DFT results

Compound; Space group; Case; Method; Remark; Calculated band gap [eV]; observed
MgZnO2 (magnesium zinc oxide); P3m1, No. 156; -0.75% isotropic strain within the (0001) plane; RPBE; -; 1.91; Mg0.5Zn0.5O (alloy): band gap 4.5 eV (film)
zinc-blende CdTe; F-43m; +1% biaxial strain in the (001) plane; B3LYP; -; 1.78; unstrained CdTe (zinc blende, F-43m): band gap 1.5 eV
InGaN2 (indium gallium nitride); R3m, No. 160; -; HSE06@PBE; -; 1.19; In0.5Ga0.5N (alloy, wurtzite, P63mc): band gap 1.75 eV (film, 295 K, optical absorption)
α-zirconium; -; +2% isotropic strain within the (0001) plane; DFT-PBE; -; 0.00; unstrained Zr (P63/mmc): band gap 0 eV (a metal, no gap)
Cu2P2SeS; Cc, No. 9; -; DFT-HSE06; -; 1.57; -
UTeO6; R-3, No. 148; -; HSE06+D3; -; 3.23; -
zincblende beryllium sulfide; F-43m, No. 216; uniaxial [001] strain of +0.75%; DFT-r2SCAN; -; 3.57; unstrained BeS (F-43m): band gap 5.5 eV
Ga2GeI8; C2/m, No. 12; -; DFT-HSE06; -; 2.34; -
NiBr2; Pnnm; no spin; r²SCAN+rVV10; -; 0.39; NiBr2 (R-3m): band gap 3.5 eV (single crystal, 100 K, photoconductivity)
cubic magnesium silicide; -; -1.5% isotropic strain within the (001) plane; WC; doubtful: the gap is so narrow that the bands may be crossed or inverted; 0.03; unstrained Mg2Si (cubic, Fm-3m): band gap 0.77 eV
Pd3La3TlGa2 intermetallic; P3, No. 143; lattice fixed to that of Mg3La3TlGa2; DFT-r2SCAN; -; 0.00; -
Pb2SeS; P4/mmm, No. 123; -; DFT (LDA); doubtful: the gap is so narrow that the bands may be crossed or inverted; 0.06; PbS0.5Se0.5 (alloy, Fm-3m): band gap 0.33 eV (300 K)